MgCdZn₂O₄ (I4̄2m, tetragonal)
functional: GGA-PBEsol
lowest optical-branch frequency at the BZ center (negative for an imaginary mode): 106.3 1/cm

MgZnSn₂As₄ (Pc, monoclinic)
functional: r²SCAN
lowest optical-branch frequency at the BZ center (negative for an imaginary mode): 47.53 1/cm

alpha-ThSi2-type LaSi2 (I41/amd)
functional: LDA
lowest optical-branch frequency at the BZ center (negative for an imaginary mode): 112.0 1/cm

potassium diiodoaurate (P6₃/mmc, hexagonal)
functional: PET-MAD-S 1.6 (machine-learned potential)
remark: doubtful: it relaxed to a cell whose proportions differ from the given one's by over 8%
lowest optical-branch frequency at the BZ center (negative for an imaginary mode): 10.46 1/cm

MgCoGe (P4/nmm, tetragonal), (001) biaxial strain, ε = +0.75%
functional: PET-OMAD-S (machine-learned potential)
lowest optical-branch frequency at the BZ center (negative for an imaginary mode): 138.7 1/cm

Na₂AsPS₄ (P1, triclinic), under uniaxial strain of +2% in the [001] direction
functional: GGA-PBEsol
lowest optical-branch frequency at the BZ center (negative for an imaginary mode): 56.30 1/cm
average ε_∞: 5.712
long-wavelength index of refraction (isotropic average): 2.390

Tl2CaF4 (I4/mmm)
functional: HSEsol
lowest optical-branch frequency at the BZ center (negative for an imaginary mode): -48.49 1/cm

LaAgSSe (R3̄m, rhombohedral)
functional: r²SCAN
lowest optical-branch frequency at the BZ center (negative for an imaginary mode): 28.97 1/cm

AlSiTe₃ (C2/m, monoclinic)
functional: r2SCAN+rVV10
lowest optical-branch frequency at the BZ center (negative for an imaginary mode): 67.68 1/cm

W₂Se₃Te (P6̄m2, hexagonal)
functional: PET-OMAD-S+D3(BJ) (machine-learned potential)
lowest optical-branch frequency at the BZ center (negative for an imaginary mode): 20.09 1/cm

M'-type lutetium tantalate, (100) biaxial strain, ε = -1.2%
functional: r²SCAN
lowest optical-branch frequency at the BZ center (negative for an imaginary mode): 104.2 1/cm
average ε_∞: 4.436
long-wavelength index of refraction (isotropic average): 2.106
observed: unstrained LuTaO4 (M'-type fergusonite, P2/a, P2/c): electronic permittivity = 4.18 (ceramic, 300 K, infrared reflectivity fit)

barium stannate (R3̄, rhombohedral)
functional: GGA-PBEsol
lowest optical-branch frequency at the BZ center (negative for an imaginary mode): 99.96 1/cm
average ε_∞: 4.125
long-wavelength index of refraction (isotropic average): 2.031
birefringence Δn (n_e − n_o): -0.078
observed: BaSnO3 (Pm-3m): refractive index = 2.35 (single crystal, at 355 nm, melt-grown, ellipsometry); BaSnO3 (cubic perovskite, Pm-3m): electronic permittivity = 4.3 (single crystal, 300 K, spectroscopic ellipsometry)

Pb₂BiTaO₆ (C2/m, monoclinic)
functional: GGA-PBEsol
lowest optical-branch frequency at the BZ center (negative for an imaginary mode): -52.02 1/cm

CsSiTe₃ (P1̄, triclinic)
functional: PET-OMat-S+D3(BJ) (machine-learned potential)
lowest optical-branch frequency at the BZ center (negative for an imaginary mode): 36.29 1/cm

CoRh (Pnma, orthorhombic)
functional: PET-OMat-S (machine-learned potential)
lowest optical-branch frequency at the BZ center (negative for an imaginary mode): 112.8 1/cm

GaAl₄P₅ (I4̄, tetragonal)
functional: GGA-PBEsol
lowest optical-branch frequency at the BZ center (negative for an imaginary mode): 132.2 1/cm
average ε_∞: 8.738
directionally averaged lattice thermal conductivity κ_L at room temperature: 36.23 W/m-K
phonon thermal conductivity perpendicular to the c-axis at room temperature: 36.63 W/m-K
κ_L,c(300 K): 35.45 W/m-K
average lattice thermal conductivity of the isotopically pure crystal at room temperature: 36.93 W/m-K

AuAl (Pnma, orthorhombic)
functional: r²SCAN
lowest optical-branch frequency at the BZ center (negative for an imaginary mode): 44.38 1/cm

Ba₂Pd (I4/mmm, tetragonal), with the lattice vectors of Sr₂Pd
functional: MACE-MPA-0 (machine-learned potential)
lowest optical-branch frequency at the BZ center (negative for an imaginary mode): 42.36 1/cm

GeBi₄Te₇ (P3̄m1, trigonal)
functional: LDA
lowest optical-branch frequency at the BZ center (negative for an imaginary mode): 19.01 1/cm

La₄ZnAg₅ (Amm2, orthorhombic)
functional: GGA-PBEsol
lowest optical-branch frequency at the BZ center (negative for an imaginary mode): 29.90 1/cm

TaPt (P4/mmm, tetragonal)
functional: EAM (force field)
remark: doubtful: it relaxed to a cell whose proportions differ from the given one's by over 8%
lowest optical-branch frequency at the BZ center (negative for an imaginary mode): 70.26 1/cm

LaAs2O4I (P4/mmm)
functional: MACE-MPA-0 (machine-learned potential)
lowest optical-branch frequency at the BZ center (negative for an imaginary mode): -259.2 1/cm

ZrVGa (I4/mmm, tetragonal)
functional: HSE
lowest optical-branch frequency at the BZ center (negative for an imaginary mode): 117.3 1/cm

PtCu₂Al (P4/mmm, tetragonal)
functional: MACE-MPA-0 (machine-learned potential)
lowest optical-branch frequency at the BZ center (negative for an imaginary mode): 111.3 1/cm